crystal  symmetry  case  theory  remark  result
Sb2Se3(101)/Ga2Se3(010) junction  -  -  r²SCAN+rVV10 with HSE06 band edges  -  barrier height for holes going from the film to the substrate -0.57 eV; barrier height for electrons going from the substrate to the film -1.29 eV
TiSiC2  Pmc21  (010) surface plane, thickness t = 11.9 Å  PET-MAD-S 1.6 (machine-learned potential)  -  surface energy σ 2.17 J m-2
ordered Cd0.25Hg0.75Se  R3m  at 0.5 GPa  DFT-LDA  -  min. optical phonon freq. at Γ (imag. as negative) 19.21 cm^-1
BaMg2OsH8  P42/mmc  (102) surface, ending in half a plane of H over Mg, from the bulk band edges  r²SCAN  -  surface ionization energy 4.95 eV
Cd(0001) on ZrO2(101) (tetragonal zirconia structure)  -  -  r²SCAN+rVV10 with HSE06 band edges  -  Schottky barrier Φn 1.14 eV
Mg3WO6  R-3  Mn on Mg's site  r²SCAN with HSE06 band edges  further charges may be stable  ε(2+/+) − Ev 2.17 eV; Ec − ε(2+/+) 2.64 eV; ε(+/0) − Ev 2.70 eV; Ec − ε(+/0) 2.10 eV
La2Hf2O7(110)/PbS(110) junction  -  -  r²SCAN+rVV10  -  work of interfacial separation 0.46 J m-2; minimum distance across the interface d_min 2.33 angstrom; interfacial dipole shift -0.19 eV
InV(PO4)2  C2/m  -  r²SCAN+U  -  Vzz at the In nucleus -11.5 ×10²¹ V/m²; (Vxx − Vyy)/Vzz at the In site 0.76; In quadrupolar coupling constant CQ (absolute value) 215 MHz; maximum indium nuclear quadrupole resonance (NQR) frequency 34.1 MHz; Vzz at the V nucleus 8.26 ×10²¹ V/m²; (Vxx − Vyy)/Vzz at the V site 0.34
La2Co2PbSi  P4mm  using the La2Co2GeSi cell parameters  r²SCAN  without LO-TO splitting  highest-frequency Γ mode without LO–TO splitting 367 cm^-1
Sr2PdGe3  Fmmm  -  r²SCAN  -  average interband ε₂ between 800 and 2500 nm 17
alpha-vanadium(IV) oxide sulfate  -  -  r²SCAN+U+rVV10  the magnetic order is undecided  largest site-resolved magnetic moment 0.73 μ_B; magnetisation μ0M 0.15 T; magnetic energy difference ΔE = E_other − EFM (lowest-energy other order) 0.0 meV per magnetic atom
Ca2ZnHfO5  Pnma  ion: Mn2+  a hybrid's calculation of manganese's light (HSE06 ΔSCF on r²SCAN+U's structure, scaled to measurement)  -  emission energy Eem of Mn²⁺ 2.16 eV
Ba2Ag5Au12  R-3m  -  r²SCAN  -  n(Ba 5p) per atom summed over filled states 6.0; occupied Ba 5p band centre relative to EF -13.71 eV; n(Ag 4d) per atom summed over filled states 9.9; occupied Ag 4d band centre relative to EF -4.78 eV; n(Au 5d) per atom summed over filled states 9.8; occupied Au 5d band centre relative to EF -4.35 eV
La2Ni3RhP4  P-4m2  -  r²SCAN  -  n(La 5d) per atom summed over filled states 2.4; n(La 4f) per atom summed over filled states 0.2; occupied La 4f band centre relative to EF -2.33 eV; n(Ni 3d) per atom summed over filled states 8.8; occupied Ni 3d band centre relative to EF -2.62 eV; n(Rh 4d) per atom summed over filled states 8.3
Fe7Ir  P4/mmm  neutral Fe vacancy, Wyckoff position 1b (0, 0, 0.5), in the Fe-rich limit  r²SCAN  -  formation energy of the unrelaxed defect 2.16 eV; total magnetic moment change ΔM -1.7 μ_B
C12H12F8I2N2  P21/c  -  r²SCAN+rVV10  -  average Bader volume of C 7.2 Å3; average Bader volume of H 6.5 Å3; average Bader volume of N 22.2 Å3; average Bader volume of I 43.7 Å3; average Bader volume of F 14.0 Å3
Lu6WO12  R-3  Lu self-interstitial  DD-RSH-CAM  further charges may be stable  ε(3+/2+) − Ev 3.46 eV; Ec − ε(3+/2+) 2.11 eV
BaCaHgBi2  Cmc21  -  r²SCAN+rVV10  -  dNN(Hg–Bi) 2.94 angstrom; dNN(Ca–Bi) 3.22 angstrom; dNN(Ba–Bi) 3.52 angstrom
Pb2V3O9  P1  -  r²SCAN+U  -  m*_DOS (electrons) 7.0 mₑ; electron effective density of states (Nc) at 300 K 4.6e+20 cm⁻³; gap to the next-higher conduction band in the same spin channel 0.08 eV; hole effective mass mh* 27 mₑ; density of states effective mass of holes 9.9 mₑ; VB effective density of states at 300 K 7.8e+20 cm⁻³
V12ZnGe3  Pmmm  -  r²SCAN  -  Vzz at the Zn nucleus 1.09 ×10²¹ V/m²; (Vxx − Vyy)/Vzz at the Zn site 0.84; Zn quadrupolar coupling constant CQ (absolute value) 3.21 MHz; maximum zinc nuclear quadrupole resonance (NQR) frequency 0.872 MHz
Ba3LaZr2Ti2N8  Pm  -  r²SCAN+rVV10  -  enthalpy of formation -1.63 eV atom⁻¹
LiSbOS  Pca21  -  HSE  -  calculated energy gap 2.09 eV
Ti6IrSn  Amm2  -  r²SCAN  -  net magnetic moment μ 0.00 Bohr magnetons per atom
LaTiRh  P4/nmm  -  r²SCAN  -  net magnetic moment μ 0.00 Bohr magnetons per atom